compound, space group, case, functional, mean atomic volume [A^3/atom], experiment
B₂AsSb, R3m, +4.5% (112̄0) biaxial strain, GGA-PBEsol, 17.0, -
zinc-blende ZnS, -, -, LDA, 18.5, volume = 19.78 Å³/atom (diffraction)